Within DFT-PBE, CsCl-type TiRu(110) (13.1 Å thick film) is found to have a mean nearest-neighbour (NN) spacing of 2.616 angstrom, a slab thickness d between the centres of the outermost atoms of 10.91 angstrom and a shortest interatomic contact of 2.523 angstrom.

Within DFT-PBEsol, the Tm-Mg-Zn compound TmMgZn2 (space group Fm-3m) is found to have an average linear CTE at 300 K from full quasi-harmonic PBEsol calculations of 16.9 ppm/°C, a PBEsol percentage of the other modes' thermal expansion cancelled at 300 K by phonons that stiffen on expansion of 0.0 % and an adiabatic compression heating coefficient at 300 K calculated with PBEsol of 6.5 K/GPa.

Within DFT-PBE, sodium iridium antimonide (Na3Ir4Sb4) (space group I-43m) is found to have a net magnetization of 0.0 Bohr magnetons per atom.

Within GFN1-xTB (tight binding), tin silicide (SnSi3) (space group R3m) (uniaxial [0001] strain of +3%) is found to have an E_strain of 7.681 meV atom⁻¹ and a stress along the uniaxial loading direction (positive for tension) of 3.326 GPa.

antifluorite lithium sulphide (at 10 gigapascals) was studied in HSE06@PBE, where its calculated energy gap equals 4.2 eV.

Within PET-OMAD-S (machine-learned potential), B2 ScCd (space group Pm-3m) is found to have a Voigt–Reuss–Hill shear modulus of 29.81 GPa, a modulus of elasticity (Hill average) of 78.27 GPa, a second-order elastic constant C11 of 84.96 GPa, a second-order elastic constant C12 of 62.14 GPa, a second-order elastic constant C44 of 55.42 GPa and a Poisson's ratio νH in the Hill approximation of 0.313.

Within DFT-PBEsol, scheelite-type strontium molybdate is found to have a Voigt–Reuss–Hill shear modulus of 33.67 GPa, a modulus of elasticity (Hill average) of 87.39 GPa, a second-order elastic constant C11 of 120.2 GPa, a second-order elastic constant C12 of 61.94 GPa and a second-order elastic constant C13 of 46.17 GPa. When it is measured, the shear modulus is 33.4 GPa (Hill average from single-crystal elastic constants, ultrasonic pulse), the Young's modulus is 87 GPa, the C11 is 119 GPa (tetragonal, single crystal, 298 K), the C12 is 62 GPa (ultrasound velocities) and the C13 is 48 GPa (ultrasound velocities).

Within r2SCAN+rVV10, HfS2 (space group P42/mnm) is found to have a V/N of 22 Å^3/atom.

Ca2PI (space group R-3m) was studied in G0W0 with spin-orbit coupling, where its calculated energy gap equals 3.0 eV.

cubic double perovskite Ba2ScTaO6 was studied in HSE06+D3, where its calculated minimum direct band gap equals 4.75 eV and its mass density equals 7.31 g/cm³. When it is measured, the band gap is 4.66 eV (powder, diffuse reflectance).

Within r2SCAN+rVV10, the Zr-Pt-Au compound ZrPtAu (space group I4mm) is found to have a formation energy from the elements of -1.0 eV per atom.

gold scandium chloride (Au3ScCl6) (space group R-3) was studied in DFT-HSE06, where its calculated energy gap equals 2.7 eV.

europium(II) sulfate (space group I4_1/a) was studied in DFT-HSE06, where its bandgap calculated with the HSE06 hybrid functional equals 4.33 eV.

the Ni-Zn-Al compound Ni3Zn2Al (space group P-3m1) was studied in DFT-PBE, where its net magnetization equals 0.0 Bohr magnetons per atom.

L12 PdCu3 was studied in r2SCAN+rVV10, where its lowest zone-center optical phonon frequency (negative if imaginary) equals 151.9 cm-1.

Within DFT-PBE, indium(I) chloride (space group Cmcm) is found to have a V/N of 30 Å^3/atom. As measured, InCl (P213) has a volume of 29.56 Å³/atom (diffraction).

thallium oxychloride (space group P4/nmm) was studied in r2SCAN+rVV10, where its formation energy from the elements equals -0.8 eV per atom.

Within DFT-HSE06, RhSbSe (space group P213) is found to have a calculated energy gap of 1.2 eV.

Al1 B2 N2 P1 (space group I-4m2) was studied in DFT-PBEsol, where its vt (polycrystal) equals 7.199 km s⁻¹ and its Debye characteristic temperature from elastic data equals 1124 K.

Within DFT-r2SCAN, tungsten incorporated on the hafnium sublattice (W_Hf) in C15 HfV2 (space group Fd-3m) (doped with 25% tungsten) is found to have a lattice parameter a of 7.203 angstrom, a ⟨d⟩ from the doped site to its 16 NNs of 2.988 angstrom and an atomic volume change ΔΩ/Ω0 of -3.572 %.

Within r2SCAN+U, F1 Fe1 H2 O2 (space group Cc) is found to have a mass density of 3.35 g/cm³ and an energy above the lowest-energy combination of other phases of 14 meV atom⁻¹.

Within r2SCAN, of the electrons alone, at long wavelengths, cesium lanthanum oxide (CsLaO2) (space group R-3m) is found to have an index of refraction (n) of 1.949 and a birefringence of 0.092.

Within r2SCAN+rVV10, H2 Mg6 O7 (space group R-3m) is found to have a net magnetization of 0.0 Bohr magnetons per atom.

B3 Li7 O12 Si2 (space group P-4) was studied in DFT-r2SCAN, where its formation energy from the elements equals -2.6 eV per atom.

manganese cobalt boride (Mn3Co5B2) (space group P4/mbm) was studied in DFT-r2SCAN, where its mass density equals 7.80 g/cm³, its cohesive energy Ec equals 4.76 eV per atom and its DOS at EF equals 0.56 per eV per atom.

Within r2SCAN+rVV10, yttrium tin bromide (Y3SnBr5) (space group C2/m) is found to have a mass density of 4.50 g/cm³, an energy above the lowest-energy combination of other phases of 67 meV atom⁻¹ and a cohesive energy Ec of 4.41 eV per atom.

tungstic oxide (space group Ima2) was studied in r2SCAN+U, where its mass density equals 7.10 g/cm³ and its energy above the lowest-energy combination of other phases equals 17 meV atom⁻¹. Experiment gives WO3 (P21/c) a density of 7.16 g/cm³ (crystalline, approximate).

LaMoN3 (space group Pna21) was studied in DFT-r2SCAN, where its mass density equals 7.01 g/cm³ and its cohesive energy Ec equals 5.88 eV per atom.

Mo2SSe2Te (space group P3m1) (+1% biaxial strain in the (0001) plane) was studied in PBE0@PBE, where its calculated minimum vertical band gap equals 1.864 eV.

Within DFT-r2SCAN, Ga1 Na1 O1 S1 (space group Pmc2_1) is found to have a net magnetization of 0.0 Bohr magnetons per atom.

H2 I1 Na1 O5 (space group P-1) was studied in r2SCAN+rVV10, where its net magnetization equals 0.0 Bohr magnetons per atom.

lithium chromium hafnium nitride (LiCrHf2N4) (space group I-4m2) was studied in DFT-r2SCAN, where its V/N equals 10 Å^3/atom.